crystal; symmetry; case; method; result; experiment
Cs2 F7 Fe1; I4/mmm, No. 139; -; HSE06 hybrid DFT; heat of formation -2.2 eV/atom; -
Cl2 I1 Tl1; R3̄m, No. 166; -; r2SCAN+rVV10; theoretical bandgap 2.1 eV; -
PbInBSe4; I-4; -; r2SCAN+rVV10; heat of formation -0.5 eV/atom; -
aluminum nitride; -; -0.5% biaxial strain in the (0001) plane; PET-MAD-S 1.6 (machine-learned potential); mean atomic volume 10 Å^3/atom; unstrained AlN (P63mc): volume = 10.43 Å³/atom (diffraction)
NaCl-type potassium bromide; -; -; HSE06 hybrid DFT; theoretical bandgap 5.7 eV; band gap = 7.4 eV
Al1 Ni1 Si1; F4̄3m, No. 216; -; GGA-PBEsol; resistivity of a square wire of width 8 nm at room temperature 14.8 micro-ohm cm; -
Ba1 I3 K1; R3c, No. 161; -; r2SCAN+rVV10; theoretical bandgap 4.6 eV; -
C2 V1 W1; R3m, No. 160; -; GGA-PBEsol; mean atomic volume 12 Å^3/atom; -